Simulation summary

[r2SCAN+D3(BJ)] Ca₃SiO (No. 74), -1% biaxial strain parallel to (001): V/N = 20.1 A^3/atom; vs experiment: unstrained Ca3SiO (Pnma): volume = 20.98 Å³/atom (diffraction)
[PBEsol] Nb₃MoRu (No. 63): V/N = 16.2 A^3/atom
[r2SCAN] YAu4Ag2 (I4/mmm), +2% biaxial strain in the (001) plane: V/N = 19.8 A^3/atom
[HISS] Co2NiRuAl4 (Pmm2) (remark: doubtful): V/N = 12.3 A^3/atom
[r2SCAN+U+rVV10] KTl₂WCl₈ (No. 10): V/N = 30.0 A^3/atom
[r2SCAN] LaYb4O(BO3)3 (Cm): V/N = 13.0 A^3/atom
[r2SCAN] K₃Bi₂PaO₉ (No. 164): V/N = 15.2 A^3/atom
[HSE06] ZrRhPdAu (No. 47), -0.8% [010] uniaxial strain: V/N = 16.1 A^3/atom
[HSE06+D3] Mo3S4Se2 (Cm), +3% biaxial strain in the (001) plane: V/N = 19.0 A^3/atom
[r2SCAN] TaV2Sn (Ama2): V/N = 16.6 A^3/atom
[r2SCAN] ZnHg3Se4 (P-43m): V/N = 27.8 A^3/atom
[r2SCAN+rVV10] KNaSn₂I₆ (No. 146): V/N = 41.7 A^3/atom
[HISS] Rb2CaMgF6 (Fm-3m): V/N = 15.3 A^3/atom
[r2SCAN] Zr₅PtPb₂ (No. 140): V/N = 22.2 A^3/atom
[r2SCAN] Ca₂Cu₄Ga₃Ge (No. 115): V/N = 17.4 A^3/atom
[PBEsol] rock-salt strontia (No. 225): V/N = 16.9 A^3/atom; vs experiment: volume = 14.99 Å³/atom (diffraction)
[LDA] β-gallium(III) oxide (No. 12), +2% biaxial strain parallel to (001): V/N = 10.7 A^3/atom; vs experiment: unstrained Ga2O3 (C2/m): volume = 10.44 Å³/atom (273 K, diffraction)
[LDA] rhombohedral tungsten disulphide, +1.2% [11̄00] uniaxial strain: V/N = 17.0 A^3/atom; vs experiment: unstrained WS2 (R3m): volume = 17.74 Å³/atom (diffraction)
[PET-OMAD-S (machine-learned potential)] K4AuI2Cl (P-1): V/N = 38.4 A^3/atom
[r2SCAN] titanium oxydifluoride (No. 20): V/N = 12.4 A^3/atom
[MACE-MPA-0 (machine-learned potential)] PtNi₂In₄ (No. 166): V/N = 20.0 A^3/atom
[r2SCAN] Pd₃RhO₆ (No. 65): V/N = 11.3 A^3/atom
[r2SCAN+U] Mg₆ZnMnO₈ (No. 123): V/N = 9.6 A^3/atom
[Stillinger-Weber (force field)] 4H-zinc sulphide, -1% [11̄00] uniaxial strain: V/N = 19.7 A^3/atom; vs experiment: unstrained ZnS (4-layer polytype, P63mc): volume = 19.81 Å³/atom (diffraction)